Crystal, Symmetry, Method, Bulk modulus [GPa], measured
AgGa4AlSe8, P-42m, MACE-MPA-0+D3(BJ) (machine-learned potential), 41, -
VNiPt, No. 44, r2SCAN, 254, -
Sc3AsSe3, I4132, r²SCAN+rVV10, 64, -
MgCu₄In, No. 216, r2SCAN, 114, -
LaHfTiIr₂, No. 119, r2SCAN, 139, -
NaLaTi₂O₆, No. 146, PBEsol, 154, -
VTa₅Pt₂, No. 115, MACE-MPA-0 (machine-learned potential), 280, -
Ti₃MnRu₂Al₃, No. 189, r2SCAN, 172, -
Ta2Nb6W, P-1, r2SCAN, 193, -
B₂Al₄As₅P, No. 156, r2SCAN, 88, -
Ir₇As₅Te₂Se₉, No. 1, r²SCAN+rVV10, 138, -
PrPt₄In, No. 216, r2SCAN, 168, -
ZrCu₆Al₆, No. 71, r2SCAN, 136, -
GaAl₂P₂As, No. 119, PBEsol, 81, -
WReCo₂, No. 38, r2SCAN, 250, -
Bi₂MnFeO₆, No. 1, r²SCAN+U, 100, -
Pb4P6N12S, I-43m, r2SCAN, 155, -
antiperovskite La₃InC, -, r2SCAN, 59, -
ordered Ba₀.₅Sr₀.₅Au, No. 38, r2SCAN, 38, -
hcp Gd, -, vdW-DF3-opt2, 37, bulk modulus = 38.3 GPa (measurement temperature between 1 and 300 K)
TaNi₅, No. 12, MACE-MPA-0 (machine-learned potential), 209, -
V₃S₄, No. 12, r2SCAN, 84, -
Sr₂MnO₃, No. 31, r2SCAN, 94, -
BaCaTaN₃, No. 4, r2SCAN, 92, -
TmPO4, I41/amd, vdW-DF-cx, 160, "bulk modulus = 135 GPa (zircon, high-pressure powder XRD)"
Sc₄MgPdGa₂, No. 166, r2SCAN, 83, -
Ga₅Al₂SbAs₆, No. 160, PBEsol, 66, -
MgPdAuGa, No. 216, r2SCAN, 122, -
Ga₂BiSb, No. 122, r²SCAN+rVV10, 50, -
AgAuTe4, P2/c, r²SCAN+rVV10, 36, "bulk modulus = 41.1 GPa (low-pressure monoclinic P2/c, single crystal, 300 K, high-pressure XRD)"
Cu₈Ga₂Si, No. 12, r2SCAN, 151, -
La₃ZnAl₂, No. 123, r2SCAN, 49, -